{"compound": "AsIrSb", "space_group": "P2₁/c", "method": "PBEsol, harmonic, at constant volume", "PBEsol harmonic phonon heat capacity CV at 298 K [J/(mol K)]": 70.2}
{"compound": "AuLi₆Zn", "space_group": "Fm3̄m", "method": "PBEsol, quasi-harmonic to first order, at constant pressure, with the electrons' part, if any", "molar heat capacity Cp at room temperature using the PBEsol functional [J/(mol K)]": 187.2}
{"compound": "colquiriite-type CaCrF₆Li", "method": "PET-OMat, by thermodynamic integration", "melting temperature from a universal interatomic potential [K]": 955, "heat of fusion by a universal potential [kJ/mol]": 75.6, "ΔV/V on melting (uMLIP) [%]": 8.8}
{"compound": "Ni₂Si", "space_group": "P6̄2m", "observed": "Ni2Si (Pnma): heat capacity 72.57 J/(mol K) (298.15 K)", "method": "r²SCAN, harmonic, at constant volume", "harmonic heat capacity CV at 298 K (r2SCAN) [J/(mol K)]": 66.0}
{"compound": "CoGeHf", "space_group": "P6̄2m", "method": "a learned potential, harmonic, at constant volume, on a structure that the potential relaxed and DFT didn't", "harmonic heat capacity at 298 K by a learned potential [J/(mol K)]": 70.2}
{"compound": "α-Ge₂Mo", "system": "element: Ge", "method": "a learned potential, harmonic, on a structure that the potential relaxed and DFT didn't", "upper-to-lower edge frequency ratio of the lowest phonon band gap (machine-learning potential, 1 if no gap)": 1, "zero-point energy from a machine-learned potential [meV atom⁻¹]": 38.1, "S_vib (298 K, MLIP) [J/(mol K)]": 82.5, "centroid of the Ge partial VDOS from a machine-learned force field (MLFF) [1/cm]": 197, "single-axis rms vibrational amplitude of germanium at 298 K with a machine learning interatomic potential [Å]": 0.062}
{"compound": "Li4Mg2GaAl", "space_group": "P-4m2", "method": "PBEsol, quasi-harmonic to first order, at constant pressure", "molar heat capacity Cp at room temperature using the PBEsol functional [J/(mol K)]": 186.4}
{"compound": "Ni2InSbO6", "space_group": "R3", "observed": "highest zone-centre phonon 702 cm⁻¹ (single crystal, 300 K, polarized Raman scattering)", "method": "PBEsol, harmonic", "vibrational entropy at 298 K (PBEsol) [J/(mol K)]": 190, "lowest cell-doubling zone-boundary phonon frequency from PBEsol (imaginary frequencies given as negative) [1/cm]": 93, "GGA-PBEsol frequency of the top Gamma-point phonon excluding the LO shift [1/cm]": 622, "centroid of the PBEsol phonon density of states [1/cm]": 339, "harmonic ZPVE at the GGA-PBEsol level [meV atom⁻¹]": 63.1, "ratio of upper to lower edge frequency of the lowest phonon band gap (PBEsol, 1 if no gap)": 1.02}
{"compound": "Au₂HfPd", "space_group": "Pmmn", "system": "element: Au", "method": "a learned potential, harmonic, at constant volume, on a structure that the potential relaxed and DFT didn't", "harmonic heat capacity at 298 K by a learned potential [J/(mol K)]": 96.8}
{"compound": "face-centered cubic Pb", "system": "at a pressure of 1 GPa", "observed": "Pb (Fm-3m) at ambient pressure: linear thermal expansion coefficient 29 10⁻⁶/K (typical value), Grüneisen parameter 2.65 (298 K, from compiled expansion), heat capacity 26.5 J/(mol K) (293 to 373 K), standard entropy 15.6 cal/(mol K) (298 K)", "method": "PET-OMAD-S (machine-learned potential)", "mean coefficient of linear thermal expansion at room temperature [10⁻⁶/K]": 29.19, "Grüneisen constant γ at room temperature": 2.734, "heat capacity at constant pressure (300 K) [J/(mol K)]": 26.61, "S_298.15 [J/(mol K)]": 63.51}
{"compound": "body-centered cubic Nb", "observed": "linear thermal expansion coefficient 7.3 10⁻⁶/K (298 K, CRC Handbook value), Grüneisen parameter 1.68 (at normal volume (V/V0 = 1)), heat capacity 24.9 J/(mol K) (bcc, 293 K), standard entropy 36.27 J/(mol K) (298 K)", "method": "DFT (LDA)", "mean coefficient of linear thermal expansion at room temperature [10⁻⁶/K]": 6.971, "Grüneisen constant γ at room temperature": 1.674, "heat capacity at constant pressure (300 K) [J/(mol K)]": 25.00, "S_298.15 [J/(mol K)]": 35.20}
{"compound": "K3Na3Al2F12", "space_group": "Ia-3d", "method": "a learned potential, harmonic, on a structure that the potential relaxed and DFT didn't", "upper-to-lower edge frequency ratio of the lowest phonon band gap (machine-learning potential, 1 if no gap)": 1.08, "zero-point energy from a machine-learned potential [meV atom⁻¹]": 52.2, "S_vib (298 K, MLIP) [J/(mol K)]": 492}
{"compound": "ordered ZnSe₀.₅S₀.₅", "space_group": "P4̄m2", "method": "PET-OMAD-S (machine-learned potential)", "mean coefficient of linear thermal expansion at room temperature [10⁻⁶/K]": 7.013, "Grüneisen constant γ at room temperature": 0.787, "heat capacity at constant pressure (300 K) [J/(mol K)]": 46.50, "S_298.15 [J/(mol K)]": 65.90}
{"compound": "F₁₂Mg₄Na₃Rb", "space_group": "R3", "method": "r²SCAN, harmonic", "upper edge divided by lower edge of the lowest-frequency gap in the r2SCAN phonon spectrum (set to 1 without a gap)": 1, "zero-point energy (r2SCAN) [meV atom⁻¹]": 49.4, "r²SCAN-calculated S_vib at 298 K [J/(mol K)]": 492}
{"compound": "TiGe", "space_group": "Cmcm", "system": "element: Ge", "method": "PBEsol, harmonic", "ratio of upper to lower edge frequency of the lowest phonon band gap (PBEsol, 1 if no gap)": 1, "harmonic ZPVE at the GGA-PBEsol level [meV atom⁻¹]": 39.3, "vibrational entropy at 298 K (PBEsol) [J/(mol K)]": 54.6, "normalized first moment of the Ge partial phonon DOS (PBEsol) [1/cm]": 192, "mean force constant of Ge (PBEsol) [N/m]": 179, "one-dimensional root mean square displacement of germanium atoms at 0 K (PBEsol) [Å]": 0.0378}
{"compound": "zinc-blende BeS", "space_group": "F4̄3m", "observed": "heat capacity 34 J/(mol K) (298 K), standard entropy 34 J/(mol K) (298 K)", "method": "DFT-PBE", "mean coefficient of linear thermal expansion at room temperature [10⁻⁶/K]": 6.438, "Grüneisen constant γ at room temperature": 0.865, "heat capacity at constant pressure (300 K) [J/(mol K)]": 36.58, "S_298.15 [J/(mol K)]": 30.36}
{"compound": "CdTb₂Tl₃", "space_group": "P3m1", "method": "PBEsol, quasi-harmonic to first order, at constant pressure, with the electrons' part, if any", "molar heat capacity Cp at room temperature using the PBEsol functional [J/(mol K)]": 154.2}
{"compound": "TaSb2", "space_group": "C2/m", "method": "DFT-PBEsol", "frequency of the lowest Γ-point optical mode (negative values denote imaginary frequencies) [1/cm]": 94.34, "mean coefficient of linear thermal expansion at room temperature [10⁻⁶/K]": 7.510, "Grüneisen constant γ at room temperature": 1.405, "heat capacity at constant pressure (300 K) [J/(mol K)]": 72.87, "S_298.15 [J/(mol K)]": 109.44}
{"compound": "rhombohedral FLaO", "method": "PBEsol, harmonic, at constant volume", "PBEsol harmonic phonon heat capacity CV at 298 K [J/(mol K)]": 65.1}
{"compound": "YSiH", "space_group": "Cmcm", "system": "element: H", "method": "r²SCAN, harmonic, at constant volume", "harmonic heat capacity CV at 298 K (r2SCAN) [J/(mol K)]": 51.0}
{"compound": "galena (PbS)", "space_group": "Fm3̄m", "observed": "linear thermal expansion coefficient 20 10⁻⁶/K (298 K), Grüneisen parameter 1.9 (polycrystal, 340 K, approximate value), heat capacity 49.4 J/(mol K), standard entropy 91.3 J/(mol K) (cubic, 298 K)", "method": "DFT-PBEsol", "mean coefficient of linear thermal expansion at room temperature [10⁻⁶/K]": 20.59, "Grüneisen constant γ at room temperature": 2.349, "heat capacity at constant pressure (300 K) [J/(mol K)]": 50.46, "S_298.15 [J/(mol K)]": 89.92}
{"compound": "NaScTe₂", "space_group": "R3̄m", "method": "self-consistent phonons (a learned potential corrected by r²SCAN+rVV10, on DFT's structure as the potential relaxed it when warm)", "temperature above which the structure is dynamically stable by SCPH with a machine-learning potential corrected to r2SCAN [K]": 0.0, "static ω of the softest cell-doubling phonon (T = 300 K, SCPH, r²SCAN-corrected ML potential) [1/cm]": 33, "static SCPH frequency of the lowest zone-center optical mode at room temperature using an r2SCAN-corrected MLIP [1/cm]": 90, "static ω_min in the supercell (SCPH, r2SCAN-corrected ML potential, T = 300 K) [1/cm]": 33, "lattice vibrational entropy at room temperature (SCPH, ML force field corrected to r2SCAN) [J/(mol K)]": 158.4, "SCPH lattice vibrational free energy at room temperature (r2SCAN-corrected machine-learned force field) [meV atom⁻¹]": -43.1}
{"compound": "α-Ga2O3", "space_group": "R-3c", "system": "at 3 GPa", "observed": "Ga2O3 (C2/m) at ambient pressure: heat capacity 91.8 J/(mol K) (298 K), standard entropy 85 J/(mol K) (298.15 K, evaluated compilation); Ga2O3 (α (corundum), R-3c) at ambient pressure: linear thermal expansion coefficient 11 10⁻⁶/K (powder, along c)", "method": "DFT-PBEsol", "frequency of the lowest Γ-point optical mode (negative values denote imaginary frequencies) [1/cm]": 155.1, "mean coefficient of linear thermal expansion at room temperature [10⁻⁶/K]": 6.395, "Grüneisen constant γ at room temperature": 1.376, "heat capacity at constant pressure (300 K) [J/(mol K)]": 93.85, "S_298.15 [J/(mol K)]": 82.45}
{"compound": "PtSiSr", "space_group": "P2₁3", "method": "r²SCAN, harmonic", "upper edge divided by lower edge of the lowest-frequency gap in the r2SCAN phonon spectrum (set to 1 without a gap)": 1.43, "zero-point energy (r2SCAN) [meV atom⁻¹]": 32.3, "r²SCAN-calculated S_vib at 298 K [J/(mol K)]": 107.4}